When CuInTe2 (I-42d) is measured, the longitudinal speed of sound is 3.516 km/s (polycrystal, 295 K, ultrasonic pulse-echo), the transverse speed of sound is 1.85 km/s (at room temperature, by ultrasonic pulse-echo, on a polycrystal), the mean speed of sound is 2.072 km/s (polycrystal, 295 K, Debye average of ultrasonic pulse-echo speeds) and the Debye temperature is 195 K (calorimetric, specific heat). r2SCAN+rVV10 predicts that CuInTe₂ in I4̄2d, #122 has a Pugh's ratio B/G of 2.40, a P-wave velocity VP of 3.66 km s⁻¹, a sound velocity vT (shear mode) of 1.89 km s⁻¹, a mean sound velocity vm of 2.12 km s⁻¹, a ΘD of 204 K and a minimum lattice contribution to the thermal conductivity of 0.43 W/(m·K).
DFT-r2SCAN predicts that Mg₄Zn₂In₅ in P2/m, #10 (remark: metallic, and in good metals electrons carry most of the heat) has a Pugh's ratio B/G of 3.20, a P-wave velocity VP of 3.54 km s⁻¹, a sound velocity vT (shear mode) of 1.66 km s⁻¹, a mean sound velocity vm of 1.87 km s⁻¹, a ΘD of 200 K and a minimum lattice contribution to the thermal conductivity of 0.49 W/(m·K).
DFT-r2SCAN gives SrCu₂AlSi in Imm2, #44 (remark: metallic, and in good metals electrons carry most of the heat) a Pugh's ratio B/G of 1.74, a P-wave velocity VP of 5.35 km s⁻¹, a sound velocity vT (shear mode) of 3.05 km s⁻¹, a mean sound velocity vm of 3.39 km s⁻¹, a ΘD of 384 K and a minimum lattice contribution to the thermal conductivity of 0.92 W/(m·K).
DFT-r2SCAN predicts that ScRuAgIn in F4̄3m, #216 (remark: metallic, and in good metals electrons carry most of the heat) has a Pugh's ratio B/G of 5.03, a P-wave velocity VP of 4.36 km s⁻¹, a sound velocity vT (shear mode) of 1.73 km s⁻¹, a mean sound velocity vm of 1.96 km s⁻¹, a ΘD of 224 K and a minimum lattice contribution to the thermal conductivity of 0.64 W/(m·K).
DFT-r2SCAN predicts that HfVP in Pnma (remark: metallic, and in good metals electrons carry most of the heat) has a Pugh's ratio B/G of 1.60, a P-wave velocity VP of 6.07 km s⁻¹, a sound velocity vT (shear mode) of 3.55 km s⁻¹, a mean sound velocity vm of 3.93 km s⁻¹, a ΘD of 476 K and a minimum lattice contribution to the thermal conductivity of 1.2 W/(m·K).
r2SCAN+U gives FeTi₂(PO₄)₃ in R3̄c, #167 a Pugh's ratio B/G of 2.27, a P-wave velocity VP of 8.37 km s⁻¹, a sound velocity vT (shear mode) of 4.41 km s⁻¹, a mean sound velocity vm of 4.93 km s⁻¹, a ΘD of 636 K and a minimum lattice contribution to the thermal conductivity of 1.8 W/(m·K).
r2SCAN+rVV10 predicts that InSb₂Se in C2/m, #12 has a Pugh's ratio B/G of 1.42, a P-wave velocity VP of 2.37 km s⁻¹, a sound velocity vT (shear mode) of 1.43 km s⁻¹, a mean sound velocity vm of 1.58 km s⁻¹, a ΘD of 149 K and a minimum lattice contribution to the thermal conductivity of 0.29 W/(m·K).
DFT-r2SCAN predicts that Mg₂Ni₃Cu in R3̄m, #166 (remark: metallic, and in good metals electrons carry most of the heat) has a Pugh's ratio B/G of 2.10, a P-wave velocity VP of 5.89 km s⁻¹, a sound velocity vT (shear mode) of 3.18 km s⁻¹, a mean sound velocity vm of 3.55 km s⁻¹, a ΘD of 449 K and a minimum lattice contribution to the thermal conductivity of 1.2 W/(m·K).
DFT-r2SCAN predicts that IrGa2Sn in Cmcm (remark: metallic, and in good metals electrons carry most of the heat) has a Pugh's ratio B/G of 2.69, a P-wave velocity VP of 4.23 km s⁻¹, a sound velocity vT (shear mode) of 2.11 km s⁻¹, a mean sound velocity vm of 2.36 km s⁻¹, a ΘD of 270 K and a minimum lattice contribution to the thermal conductivity of 0.69 W/(m·K).
DFT-r2SCAN predicts that BiZrIrO₆ in P3̄1c, #163 has a Pugh's ratio B/G of 2.49, a P-wave velocity VP of 5.16 km s⁻¹, a sound velocity vT (shear mode) of 2.64 km s⁻¹, a mean sound velocity vm of 2.96 km s⁻¹, a ΘD of 370 K and a minimum lattice contribution to the thermal conductivity of 1.0 W/(m·K).
DFT-r2SCAN predicts that Sr₂Al₃Si in Pmm2, #25 (remark: metallic, and in good metals electrons carry most of the heat) has a Pugh's ratio B/G of 1.23, a P-wave velocity VP of 5.88 km s⁻¹, a sound velocity vT (shear mode) of 3.67 km s⁻¹, a mean sound velocity vm of 4.04 km s⁻¹, a ΘD of 403 K and a minimum lattice contribution to the thermal conductivity of 0.82 W/(m·K).
DFT-r2SCAN predicts that Cu₃CoSe₄ in P4̄3m, #215 (remark: metallic, and in good metals electrons carry most of the heat) has a Pugh's ratio B/G of 1.93, a P-wave velocity VP of 3.32 km s⁻¹, a sound velocity vT (shear mode) of 1.84 km s⁻¹, a mean sound velocity vm of 2.05 km s⁻¹, a ΘD of 223 K and a minimum lattice contribution to the thermal conductivity of 0.52 W/(m·K).
Experiment gives MnF2 (P42/mnm) a longitudinal speed of sound of 5.777 km/s (rutile, 298 K, isotropic Hill average from single-crystal elastic constants, ultrasonic pulse), a transverse speed of sound of 2.804 km/s (rutile, 298 K, isotropic Hill average from single-crystal elastic constants, resonance) and a Debye temperature of 392.4 K (rutile, 293 K, from elastic constants, Hill average of single-crystal constants, pulse ultrasonic). r2SCAN+U predicts that rutile MnF2 in P42/mnm has a Pugh's ratio B/G of 3.18, a P-wave velocity VP of 5.85 km s⁻¹, a sound velocity vT (shear mode) of 2.75 km s⁻¹, a mean sound velocity vm of 3.10 km s⁻¹, a ΘD of 390 K and a minimum lattice contribution to the thermal conductivity of 1.1 W/(m·K).
r2SCAN+rVV10 predicts that RbMnSb in P4/nmm, #129 has a Pugh's ratio B/G of 1.77, a P-wave velocity VP of 3.09 km s⁻¹, a sound velocity vT (shear mode) of 1.75 km s⁻¹, a mean sound velocity vm of 1.95 km s⁻¹, a ΘD of 185 K and a minimum lattice contribution to the thermal conductivity of 0.37 W/(m·K).
r2SCAN+rVV10 gives KF·4H2O in P21/c a Pugh's ratio B/G of 3.71, a P-wave velocity VP of 4.52 km s⁻¹, a sound velocity vT (shear mode) of 2.01 km s⁻¹, a mean sound velocity vm of 2.27 km s⁻¹, a ΘD of 312 K and a minimum lattice contribution to the thermal conductivity of 1.0 W/(m·K).
DFT-r2SCAN gives KPb2 in P63/mmc (remark: metallic, and in good metals electrons carry most of the heat) a Pugh's ratio B/G of 2.06, a P-wave velocity VP of 2.43 km s⁻¹, a sound velocity vT (shear mode) of 1.32 km s⁻¹, a mean sound velocity vm of 1.47 km s⁻¹, a ΘD of 134 K and a minimum lattice contribution to the thermal conductivity of 0.26 W/(m·K).